At the r²SCAN with spin–orbit coupling level, NaVOF4 [P21/c] shows a hole-band spin splitting of 0.00 meV, a k-linear spin-splitting coefficient of the valence band of 0.00 eV Å, a conduction-band spin splitting Δ_c of 0.00 meV and a k-linear conduction-band spin-splitting coefficient of 0.00 eV Å.

At the r2SCAN level, ordered PdIn0.5Ga0.5 [P4/mmm] shows a ΔE_f of -0.6 eV atom⁻¹.

At the r2SCAN level, NiCu [Cm] shows a distance between nearest nickel atoms of 2.44 Å and a distance between nearest copper atoms of 2.46 Å.

At the r2SCAN level, RbRuAsO6 [P312] shows an E_hull of 62 meV atom⁻¹, a crystal binding energy relative to isolated atoms of 4.26 eV atom⁻¹ and a ρ_calc of 4.30 g/cm^3.

According to r2SCAN, Sc4AsPTe2 [P2/m] has a free-carrier plasma frequency of 3.50 eV, a root-mean-square Fermi velocity of 4.75 ×10⁵ m/s, a resistivity–mean free path product (ρλ) of 19.9 ×10⁻¹⁶ Ω m², a minimum plasma frequency of 2.26 eV, a ħω_p (max) of 4.00 eV and a ρλ product along the best axis of 15.2 ×10⁻¹⁶ Ω m².

At the r2SCAN level, Ni10Sn5P3 [P-1] shows a G-modulus of 62.0 GPa, an elastic modulus (E) of 162 GPa, a transverse contraction ratio of 0.31, a ρ_calc of 8.22 g/cm^3, a bulk modulus −V(∂P/∂V) of 141 GPa and a universal anisotropy index (5G_V/G_R + K_V/K_R − 6) of 0.13.

According to r2SCAN, ordered MgYCuAs0.5P1.5 [Cm] (remark: doubtful) has an electron band mass of 0.50 mₑ.

According to r²SCAN+rVV10 and r²SCAN, KPrSiSe4 [P21] has an elastic stiffness constant C44 of 10.6 GPa, an elastic stiffness constant C55 of 14.1 GPa, an elastic stiffness constant C66 of 14.0 GPa, an elastic stiffness constant C15 of -9.6 GPa, an elastic stiffness constant C25 of 0.7 GPa and an elastic stiffness constant C35 of 1.7 GPa.

According to r²SCAN+SOC, LT-ZrMo2O8 (uniaxial ε_[001] = +2%, ε_⊥ = 0) has a ΔE vs. the undeformed cell of 2.303 meV atom⁻¹ and a uniaxial tensile stress (negative in compression) of 1.870 GPa.

At the WC level, TlCuBrI [P3m1] shows a calculated E_gap of 0.7 eV.

According to r2SCAN, Sc2AlB6 [P6/mmm] has an electric field gradient V_zz at Sc of 0.77 ×10²¹ V/m², an electric field gradient asymmetry η at the scandium nucleus of 0.00, an absolute value of eQV_zz/h at the scandium nucleus of 4.09 MHz, a highest zero-field quadrupole resonance frequency of the Sc nuclei of 0.876 MHz, an electric field gradient V_zz at Al of 0.94 ×10²¹ V/m² and an electric field gradient asymmetry η at the aluminum nucleus of 0.00.

According to r²SCAN+U, Ra3U4O12 [C2/m] has a calculated lowest direct bandgap of 1.28 eV and a bandgap calculated with spin–orbit coupling (SOC) of 0.91 eV.

At the r²SCAN+rVV10 level, AgGeTeS [Cm] shows a hyperbolic bandwidth of 0.70 eV and an average interband ε₂ between 800 and 2500 nm of 6.2.

At the rVV10 level, C4H6N6O3 [C2/c] (ε_biax = -1.2% in the (001) plane) shows a calculated smallest direct gap of 1.877 eV.

At the r2SCAN level, Y2ScHfAs4 [P2/m] shows an elastic stiffness constant C11 of 179 GPa, an elastic stiffness constant C12 of 47.3 GPa, an elastic stiffness constant C13 of 62.5 GPa, an elastic stiffness constant C22 of 180 GPa, an elastic stiffness constant C23 of 63.0 GPa and an elastic stiffness constant C33 of 165 GPa.

At the r2SCAN level, VCoSi [F-43m] shows a constant-volume specific heat capacity at 298 K of 0.456 J/g·K.

According to r2SCAN, MgZr4Rh5 [P4/mmm] has a d_NN(Zr–Rh) of 2.75 Å and a d_NN(Mg–Rh) of 2.82 Å.

According to HSE06 with spin–orbit coupling, holes in Sr2GaTaO6 [I4/m] has a thermopower S with 1e+18 carriers/cm³ at room temperature of 717 μV K⁻¹, a thermopower S with 1e+19 carriers/cm³ at room temperature of 519 μV K⁻¹, a thermopower S with 1e+20 carriers/cm³ at room temperature of 322 μV K⁻¹ and a thermopower S with 1e+21 carriers/cm³ at room temperature of 137 μV K⁻¹.

At the HSE06 level, WP2 [Cmc21] (+2% biaxial strain in the (001) plane, other dimensions held) shows a calculated E_gap of 0.0 eV. Experiment gives unstrained WP2 (Cmc21) a band gap of 0 eV (a metal, no gap).

According to r²SCAN+rVV10, Pnma Mg2SiO4(101) on I4mm Pb2ZrTiO6(110) [perovskite (100)] has a work of separation W_sep of 2.30 J/m2, a shortest distance across the interface of 1.95 Å and an interfacial dipole shift of -0.92 eV.

According to r2SCAN, ErAgPb [P-62m] has an elastic stiffness constant C11 of 116 GPa, an elastic stiffness constant C12 of 46.4 GPa, an elastic stiffness constant C13 of 61.2 GPa, an elastic stiffness constant C33 of 115 GPa and an elastic stiffness constant C44 of 44.3 GPa.

At the r²SCAN+rVV10 level, Si0.79B0.21O0.95N0.63 glass (remark: a learned potential made the glass) shows a harmonic heat capacity at 500 K of 1.01 J/g·K and a harmonic heat capacity at 600 K of 1.08 J/g·K.

According to HSE06, a complex of a substitutional Zn atom and a Ni interstitial defect in diamond cubic Si [Fd-3m] has a net spin magnetic moment m_s at defect charge -1 of 1 Bohr magnetons.

According to r2SCAN, a (100)-oriented surface of GdRhIn2 [Cmcm] (outermost layer GdRhIn2, subsurface GdRhIn2) has a directionally averaged tensile surface stress of 1.6 N/m.